Computed values

## LaCuSb (#187)
r2SCAN results
visible transmittance T_vis at a film thickness of 10 nm: 38 %
spectral extent of optical hyperbolicity: 0.00 eV
mean imaginary part of the interband dielectric function from 800 to 2500 nm: 5.3

## MoO3 (#63), -1% uniaxial strain along [100]
LDA results
calculated band-gap energy: 0.00 eV
measured: unstrained MoO3 (orthorhombic layered, Pnma): band gap 3.0 eV

## FeCoNi3 (#123), neutral Ni vacancy defect (Vac_Ni), Ni-rich
r2SCAN results
formation enthalpy: 1.57 eV

## Tl3La2UTe6 (#12)
r²SCAN+rVV10 results
energy above the convex hull: 1 meV atom⁻¹
cohesion energy: 4.21 eV atom⁻¹
mass density: 7.12 g/cm³
DFT+SOC formation energy: -1.112 eV atom⁻¹

## Ac2Rh2I (#187)
r²SCAN+rVV10 results
lightness (L*): 75
color coordinate a*: 2
CIE b*: 3
chroma C*: 3

## TiGe (#65), on the lattice of TiSi
MS2 results
remark: doubtful
Fermi velocity averaged over the Fermi surface: 4.525 10⁵ m/s

## amorphous Si0.507B0.493:H (25 at.% H, density 2.259 g/cm³)
r²SCAN+rVV10 results
remark: a learned potential made the glass
hydrostatic pressure: 6.3 GPa

## Zn4SeS3 (#160), H interstitial defect (H_i)
HSE06 results
ε(+/−) − Ev: 1.78 eV
Ec − ε(+/−): 0.94 eV